Calculated properties

DFT-HSE06 predicts that Ni₃(BO₃)₂ (space group Pnnm) has a volume of 9.1 Å³ per atom. Experimentally, Ni3(BO3)2 (Pnnm) has a volume of 9.07 Å³/atom (diffraction).
r2SCAN+rVV10 predicts that CsCu2I2Br (space group Cmcm) has a density of 4.92 g/cm³, an energy above competing phases of 38 meV/atom and a cohesive energy of 3.02 eV/atom.
DFT-r2SCAN gives Mg₂TaWN₅ (space group Cm) a density of 7.92 g/cm³ and a cohesive energy of 5.74 eV/atom.
r2SCAN+rVV10 gives LaBrCl (space group I4mm) a net moment of 0.00 μB per atom.
r2SCAN+U gives ZrVO3(PO4) (space group R3) a volume of 17.5 Å³ per atom.
DFT-r2SCAN gives Y₃Mg₂N₄Cl (space group P3̄m1) a density of 4.53 g/cm³, an energy above competing phases of 30 meV/atom and a cohesive energy of 5.32 eV/atom.
r2SCAN+rVV10 gives InSnCl₃ (space group R3c) a volume of 29.5 Å³ per atom.
DFT-r2SCAN gives Fe₃Ir₃Ga₂ (space group P4/mmm) a net moment of 1.20 μB per atom.
DFT-r2SCAN predicts that MoAl5B2C2 (space group P3m1) has a density of 3.75 g/cm³, an energy above competing phases of 162 meV/atom, a cohesive energy of 5.24 eV/atom and a states at Fermi level of 0.22 per eV per atom.
r2SCAN+SOC gives Nb₂Si₄C₅ (space group R3̄m) a computed band gap of 0.00 eV.
PW91 predicts that rhombohedral BaTiO3 (space group R3m) (-3% uniaxial strain along [0001]) has a volume of 13.2 Å³ per atom. Measurements on unstrained BaTiO3 (R3m) find a volume of 12.84 Å³/atom (diffraction).
DFT-HSE06 gives BiCoS3 (space group Pnma) a computed band gap of 0.86 eV.
DFT-PBEsol predicts that RuWN (space group P4/nmm) (lattice parameters set to ZrWN values) has a density of states within about 0.2 eV of the Fermi level of 0.913 states/eV per atom, a Drude plasma energy (mean over directions) of 5.719 eV, a Drude plasma energy (in the basal plane) of 6.765 eV, a Drude plasma energy (along c) of 2.567 eV, a resistivity times mean free path, ρλ (mean over directions) of 7.221 10⁻¹⁶ Ω m² and a resistivity times mean free path, ρλ (in the basal plane) of 5.301 10⁻¹⁶ Ω m².
DFT-r2SCAN predicts that Sn2SiGeO8 (space group Pmmm) has a mean distance from Si to its 6 nearest neighbours of 1.878 Å.
r2SCAN+rVV10 gives vacancy-ordered double perovskite Cs₂SnCl₆ a net moment of 0.00 μB per atom.
DFT (LDA) gives ordered Ta₀.₅Nb₀.₅C (space group R3̄m) a density of states within about 0.2 eV of the Fermi level of 0.332 states/eV per atom and a mean Fermi velocity of 7.737 10⁵ m/s.